Simulation summary

erbium lutetium silver oxide ErLuAg$_{2}$O$_{4}$ (space group P$\bar{3}$m1, #164)
functional: r²SCAN
volume: 15.8 Å^3/atom

ilmenite-type LiNbO$_{3}$
functional: HSE
volume: 11.1 Å^3/atom
observed: volume = 11.26 Å³/atom (diffraction)

nickel manganese chloride NiMn$_{3}$Cl$_{8}$ (space group C222, #21)
functional: r²SCAN+U
hole mass parallel to the c-axis: 1.9 m0
hole effective mass along [100]: 5.8 m0
m$_{h}$* along b: 22 m0

intermetallic Sr$_{2}$PdAg$_{3}$In$_{4}$ (space group P$\bar{4}$m2, #115)
functional: r²SCAN
ρλ along the worst axis: 27.3 ×10⁻¹⁶ Ω m²

lithium chromium titanium sulfide Li$_{3}$Cr$_{2}$TiS$_{6}$ (space group C2/m, #12)
functional: r²SCAN
d$_{NN}$(Cr–S): 2.42 Å
d$_{NN}$(Ti–S): 2.48 Å
d$_{NN}$(Li–S): 2.56 Å

CaY$_{4}$Si$_{3}$O$_{13}$ (space group P6$_{3}$, #173)
functional: r²SCAN
remark: without LO-TO splitting
highest phonon wavenumber at q = 0 (without LO–TO splitting): 1050 cm-1

rutile-type CrO$_{2}$
functional: r²SCAN
magnetization M: 0.67 Bohr magnetons per atom
observed: saturation moment per atom = 0.667 μB (rutile)

intermetallic LuNi$_{2}$Al$_{3}$ (space group P6/mmm, #191)
functional: r²SCAN
wavelength of the reflectance dip: 440 nm
reflectivity at the dip wavelength: 41 %

Mn(NO$_{3}$)$_{2}$ (space group Pa$\bar{3}$, #205)
functional: r²SCAN+rVV10
enthalpy of formation: -0.73 eV per atom
observed: Mn(NO3)2 (orthorhombic): formation enthalpy = -576.3 kJ/mol

zirconium niobium vanadium nitride ZrNbVN$_{3}$ (space group Cm, #8)
functional: GGA-PBEsol
minimum optical phonon frequency ω$_{min}$ at the Γ point (imaginary modes negative): 202.7 cm-1
dimensionless electron–phonon coupling λ$_{el}$-ph: 0.275
electron mean free path (EMFP) at 300 K: 5.059 nm

AlB2-type MnB2 (space group P6/mmm)
functional: GGA-PBEsol
volume: 7.4 Å^3/atom
observed: volume = 7.93 Å³/atom (diffraction)

RbY(SeO$_{3}$)$_{2}$ (space group Pnma, #62)
functional: r²SCAN
electron effective mass m$_{n}$* (density of states): 8.6 m0
effective density of states in the conduction band at 300 K: 6.3e+20 per cm³
gap to the next-higher conduction band: 0.00 eV
m$_{h}$: 2.6 m0
density of states effective mass of holes: 3.0 m0
N$_{V}$ (300 K): 1.3e+20 per cm³